First-principles data

Crystal & Symmetry & Case & Theory & Remark & Result & measured \\
\hline
tetragonal Ca$_{2}$MgSbN & P4/mmm & - & HSE06 with spin–orbit coupling & - & ratio of electrical conductivity to relaxation time at 300 K without doping 0.54 ×10¹⁸ per Ω m s; ratio of electrical conductivity to relaxation time at 600 K without doping 2.0 ×10¹⁸ per Ω m s; ratio of electrical conductivity to relaxation time at 900 K without doping 3.7 ×10¹⁸ per Ω m s & - \\
orthorhombic intermetallic Pd$_{3}$Au$_{3}$Al & Cmmm & - & r2SCAN & - & real dielectric function ε$_{1}$(633 nm) -6.2; imaginary relative permittivity (2nk) at 633 nm 16 & - \\
monoclinic yttrium scandium gallium nitride (YSc$_{2}$GaN$_{4}$) & Cm & - & SOGGA11 & - & formation energy -1.22 eV atom⁻¹ & - \\
monoclinic silver cadmium indium sulfide (AgCdInS$_{3}$) & Cm & Cd monovacancy (V$_\text{Cd}$), at the chemical potential limit most favorable to the defect & r2SCAN+rVV10 with HSE06 band edges & - & defect formation energy at mid-gap 1.64 eV & - \\
monoclinic intermetallic Sr$_{3}$Mg$_{7}$Pt$_{4}$ & C2/m & - & r2SCAN & - & reflectivity at 450 nm 55 %; reflectivity at 550 nm 66 %; reflectivity at 633 nm 67 %; reflectivity at 650 nm 67 % & - \\
Al(NO3)3·6H2O & C2/c & - & r2SCAN+rVV10 shifted to the HSE06 gap & - & n (λ = 589 nm, E at 17° to a) 1.51; refractive index at 589 nm at 14° to the c axis 1.57; b-axis refractive index at 589 nm 1.61 & - \\
monoclinic Ga$_{3}$AsTe$_{2}$Se & Cm & conduction electrons & HSE06 with spin–orbit coupling & - & Seebeck coefficient (1e+18 cm⁻³ doping, 600 K) -479 μV/K; Seebeck coefficient (1e+19 cm⁻³ doping, 600 K) -295 μV/K; Seebeck coefficient (1e+20 cm⁻³ doping, 600 K) -146 μV/K; Seebeck coefficient (1e+21 cm⁻³ doping, 600 K) -50 μV/K & - \\
rhombohedral manganese platinum oxide (Mn$_{3}$PtO$_{8}$) & R-3m & - & r2SCAN+U+rVV10 & - & mean Mn spin moment together with the spin it induces in its surroundings 3 Bohr magnetons & - \\
triclinic MgGaAlTeSe$_{3}$ & P1 & valence-band holes & HSE06 with spin–orbit coupling & - & (PF/τ)_max (300 K) 16 ×10¹⁰ W/(m K² s); (PF/τ)_max (600 K) 32 ×10¹⁰ W/(m K² s); (PF/τ)_max (900 K) 38 ×10¹⁰ W/(m K² s) & - \\
Al5PAs3Sb & Imm2 & - & LAK & doubtful & hole effective mass (harmonic mean over directions) 0.324 mₑ & - \\
tetragonal scandium zirconium rhodium silicide (Sc$_{2}$ZrRh$_{5}$Si$_{2}$) & P4/mbm & - & r2SCAN & - & Si 3p orbital occupancy per atom 2.8; DOS-weighted average of E − E$_{F}$ over occupied Si 3p states -4.68 eV & - \\
β-Cu$_{2}$P$_{2}$O$_{7}$ & - & - & r2SCAN+U & - & volume 11.0 A^3/atom & volume 10.91 Å³/atom (diffraction) \\